Computed values

Crystal & Space group & System & measured & Method & Volume [Å³/atom] \\
\hline
Hf3Co2Ni & Cmmm, No. 65 & - & - & r2SCAN & 15.9 \\
In5NP3As & Cm, No. 8 & - & - & PBEsol & 23.5 \\
Cu2SnTe3 & Cc, No. 9 & -1% uniaxial strain parallel to [001] & - & PET-OMat-S (machine-learned potential) & 29.3 \\
Sc2W3O12 & P2/c & - & Sc2W3O12 (Pbcn): volume 18.19 Å³/atom (150 K, diffraction) & r2SCAN & 12.1 \\
Y3Sn4 & Cmcm, No. 63 & - & - & r2SCAN & 27.4 \\
LiLu2S3 & Immm, No. 71 & - & - & r2SCAN & 19.1 \\
CuPdRh2O6 & Cmmm & - & - & r2SCAN & 10.9 \\
LaYSeTe & R3m & - & - & PET-MAD-S 1.6 (machine-learned potential) & 28.9 \\
CrSeS & P-3m1 & - & - & r2SCAN+rVV10 & 18.7 \\
Zr4Cr4MnFe3 & Amm2 & - & - & r2SCAN & 15.8 \\
HgCd4 & I4/mmm, No. 139 & - & - & r2SCAN & 22.5 \\
Zn6SbBrO12 & R-3 & - & - & r2SCAN+rVV10 & 11.0 \\